Simulation summary

Within hybrid DFT (HSE06), RuSc2Na3O6 (C2/m, #12) is found to have a sizes of the largest moments within atomic spheres (Ru) of 0.68 μB.
AuF2 (Cmce, #64) was studied in hybrid DFT (HSE06), where its sizes of the largest moments within atomic spheres (Au) equals 0.56 μB.
C8H12Cu2O8P2 (P21/c) was studied in hybrid DFT (HSE06), where its sizes of the largest moments within atomic spheres (Cu) equals 0.77 μB.
Ti2TeS2 (P21/m) was studied in hybrid DFT (HSE06), where its sizes of the largest moments within atomic spheres (Ti) equals 0.76 μB.
Within hybrid DFT (HSE06), Re2ScBa4O12 (R-3m, #166) is found to have a sizes of the largest moments within atomic spheres (Re) of 0.22 μB.
VNiO4 (Imma, #74) was studied in hybrid DFT (HSE06), where its sizes of the largest moments within atomic spheres (Ni) equals 0.91 μB.
Within hybrid DFT (HSE06), CrGaF4 (C2/c, #15) is found to have a sizes of the largest moments within atomic spheres (Cr) of 2.42 μB.
BaCoTe2O8 (C2/m) was studied in hybrid DFT (HSE06), where its sizes of the largest moments within atomic spheres (Co) equals 2.60 μB.
Within hybrid DFT (HSE06), SrTiF5 (C2/c) is found to have a sizes of the largest moments within atomic spheres (Ti) of 0.70 μB.
spinel Co2GeO4 was studied in hybrid DFT (HSE06), where its sizes of the largest moments within atomic spheres (Co) equals 2.63 μB and its sizes of the largest moments within atomic spheres (O) equals 0.10 μB. When it is measured, the ordered moment is 3 μB (for Co, roughly).
Within hybrid DFT (HSE06), MnF3·3H2O (P21/c, #14) is found to have a sizes of the largest moments within atomic spheres (Mn) of 3.29 μB.
BaLa(BO3)2 (R-3) was studied in hybrid DFT (HSE06), where its sizes of the largest moments within atomic spheres (O) equals 0.12 μB.